DFT results

formula & space group & system & theory & remark & result & measured \\
\hline
cesium lead bromide & P4/mbm, #127 & uniaxially strained by -2% along [001] & r2SCAN & - & cell volume per atom 40.5 Å3/atom & unstrained CsPbBr3 (Pnma): volume 39.83 Å³/atom (diffraction) \\
Lu15ScO24 (lutetium scandium oxide) & C2, #5 & - & r2SCAN & - & elastic constant C46 -0.2 GPa & - \\
SiO2 & C2/c & - & r2SCAN shifted to the HSE06 gap & - & long-wavelength refractive index 1.47; optical dielectric constant 2.15; refractive index at 589 nm 1.47; optical anisotropy Δn in the long-wavelength limit 0.006; Δn at 589 nm 0.006; Abbe coefficient 91 & SiO2 (amorphous): electronic permittivity 2.13; SiO2 (amorphous, fused quartz): refractive index 1.46 (visible); SiO2 (phase not stated): size of the birefringence 0.009 \\
Ca2LaZn2Si2O8(AsO4) & I41/acd & - & a hybrid's calculation of manganese's light (HSE06 ΔSCF on r2SCAN+U's structure, scaled to measurement) & - & Eem(Mn²⁺) 1.59 eV & - \\
Au2Cu2ZrMg2Sc & P-4m2, #115 & - & r2SCAN & - & ρ × λ (worst axis) 11.9 ×10⁻¹⁶ Ω m² & - \\
TiAl3(112) [I4/mmm] on top of TmIn3(111) [Pm-3m] & - & - & r2SCAN+rVV10 & - & work per unit area to separate the interface into two free surfaces 1.91 J m⁻²; minimum distance across the interface d_min 2.76 Å; Φ(TiAl3) − Φ(TmIn3) 0.14 eV & - \\
Au2SCl2 & P-1, #2 & - & r2SCAN+rVV10 & - & elastic constant C45 -2.8 GPa; elastic constant C46 0.4 GPa; elastic constant C56 -4.5 GPa & - \\
diamond-cubic germanium & - & Li interstitial (Li_i) & HSE06 & shallow levels aren't counted & charge state with the lowest formation energy at every EF in the gap 1 e & - \\